Calculated properties

Hf0.59Al0.29Zr0.12Ox glass
functional: r²SCAN+rVV10
remark: a learned potential made the glass; this method failed its lab check; its conductivities tend to be low
κAF at 300 K: 0.865 W m-1 K-1
thermal diffusivity at 300 K: 0.341 mm²/s

tetragonal InNi2Lu2 (P4/mbm, tetragonal)
functional: r²SCAN
remark: metallic, and in good metals electrons carry most of the heat
bulk modulus divided by modulus of rigidity: 2.25
speed of sound (longitudinal): 3.87 km s⁻¹
transverse wave speed cT: 2.04 km s⁻¹
mean sound speed: 2.28 km s⁻¹
Debye temperature: 257 K
minimum lattice thermal conductivity: 0.63 W m-1 K-1

monoclinic scandium dioxide (ScO2) (C2/m, monoclinic)
functional: r²SCAN
strongest IR peak position: 362 cm^-1
integrated IR intensity (strongest peak): 635 km/mol
total integrated IR intensity: 2254 km/mol
ωLO,max: 672 cm^-1

orthorhombic germanium diselenide (GeSe2) (Ibam, orthorhombic)
functional: r²SCAN+SOC
remark: The undoped crystal's own electrons and holes change the coefficient by 10 μV/K or more up to 10¹⁸ per cm³ at 900 K, and the second set's often at heavier doping and lower temperature too. Those values hang on the gap, and on giving electrons and holes the same relaxation time. r2SCAN usually makes a gap too narrow. HSE06 gives these bands a gap of 1.71 eV
thermoelectric power of the undoped crystal at 600 K with density-of-states scattering: -917 μV K⁻¹
thermoelectric power of the undoped crystal at 900 K with density-of-states scattering: -642 μV K⁻¹

tetragonal OsRb3S4 (I4/mmm, tetragonal)
functional: HSE06
remark: doubtful: it includes the strain energy of another functional's geometry
enthalpy of formation: -0.54 eV/atom

Ag3AuSe2 (I4132), Sm on Ag's site
functional: r²SCAN with HSE06 band edges
remark: further charges may be stable; 4f levels left out
(+2/+1) thermodynamic transition level above the valence band edge: 0.86 eV
(+2/+1) thermodynamic transition level below the conduction band edge: 0.03 eV
(+1/0) thermodynamic transition level above the valence band edge: 0.88 eV
(+1/0) thermodynamic transition level below the conduction band edge: 0.01 eV

trigonal MoTiSi2C4 (P3m1, trigonal), external pressure of 4 GPa
functional: PBEsol
lowest optical phonon frequency at Γ (imaginary shown as negative): 85.66 cm^-1

tetragonal In3Ir (P42/mnm, tetragonal)
functional: r²SCAN
(ρλ)_max (worst transport axis): 56.5 ×10⁻¹⁶ Ω m²

monoclinic NiZnCuO3 (C2, monoclinic)
functional: r²SCAN+U
volume per atom: 9.6 A^3/atom

monoclinic aluminum sulfide (Al2S3) (Cc, monoclinic)
functional: PET-OMat-S+D3(BJ) (machine-learned potential)
volume per atom: 20.9 A^3/atom

monoclinic In5Pt11 (P2/m, monoclinic)
functional: r²SCAN
DOS at EF: 0.44 per eV per atom

tetragonal ZnFeSc2C(100) slab (P4/mmm, tetragonal), outermost layer ScFeC, subsurface ScZn and, on the other side, outermost layer ScZn, subsurface ScFeC
functional: r²SCAN
mean surface excess energy per unit area: 1.52 J m⁻²
azimuthally averaged mean surface stress (tensile > 0): 1.3 N/m

orthorhombic GaZn2O2N (Cmc21, orthorhombic), oxygen-on-nitrogen antisite
functional: DD-RSH-CAM
(+1/0) thermodynamic transition level above the valence band edge: 3.50 eV
(+1/0) thermodynamic transition level below the conduction band edge: 0.03 eV

silver (Ag), -2% [110] uniaxial strain
functional: WC
volume per atom: 16.8 A^3/atom
lab value: unstrained Ag (Fm-3m): volume = 16.87 Å³/atom (diffraction)

Ni3Sn-type Ni3Zr
functional: r²SCAN
Bader partial charge averaged over Zr sites: 1.61 e
Bader partial charge averaged over Ni sites: -0.54 e

tetragonal SnPdMg2 (P4/mmm, tetragonal)
functional: r²SCAN
magnitude of CQ(Pd): 56.7 MHz
position of the highest-frequency peak in the palladium NQR spectrum: 17.0 MHz
Vzz at the Sn nucleus: -5.76 ×10²¹ V/m²
tin electric field gradient (EFG) asymmetry parameter: 0.00

tetragonal AgMgLa2 (P4/mmm, tetragonal)
functional: r²SCAN
magnitude of CQ(Mg): 1.57 MHz
position of the highest-frequency peak in the magnesium NQR spectrum: 0.472 MHz
Vzz at the Ag nucleus: 3.49 ×10²¹ V/m²
silver electric field gradient (EFG) asymmetry parameter: 0.00

tetragonal Al2In2SbAs3 (P-4m2, tetragonal)
functional: PBEsol+D3(BJ)-ATM
c13: 50.67 GPa
c33: 84.25 GPa
c44: 35.70 GPa
Hill-averaged Poisson ratio: 0.303
Vickers hardness HV from an empirical formula: 4.355 GPa
longitudinal wave velocity of the polycrystalline aggregate: 4.509 km s⁻¹

tetragonal MnAl (P4/mmm, tetragonal), biaxially strained by -1.2% in the (001) plane
functional: WC
remark: not the ground state
net magnetic moment μ: 0.00 μB per atom

Cu2ZnSiO4 (C2/m)
functional: r²SCAN
enthalpy of formation: -1.64 eV/atom

tetragonal In2MgLa9 (P4/mmm, tetragonal)
functional: r²SCAN
number of 5p electrons per indium atom in filled states: 2.1
centre of gravity of the occupied In 5p states with respect to the Fermi energy: -1.20 eV

tetragonal Sn4Au3Ba (P4/mmm, tetragonal)
functional: r²SCAN
ε2^inter(0.5 eV): 62
ε2^inter(0.75 eV): 37
ε2^inter(1 eV): 32
ε2^inter(1.25 eV): 27
ε2^inter(1.5 eV): 22
ε2^inter(2 eV): 19

orthorhombic CrMg2N3 (Cmc21, orthorhombic)
functional: r²SCAN
root mean square displacement (RMSD) of Mg along the crystallographic a axis at 298 K: 0.073 Å
√⟨u_b²⟩ of Mg at 298 K: 0.074 Å
Mg c-axis RMS displacement at 298 K: 0.096 Å
root mean square displacement (RMSD) of Cr along the crystallographic a axis at 298 K: 0.056 Å
√⟨u_b²⟩ of Cr at 298 K: 0.057 Å
Cr c-axis RMS displacement at 298 K: 0.063 Å

tetragonal ZnKRbO2 (I4mm, tetragonal)
functional: HSE06
calculated smallest direct gap: 3.433 eV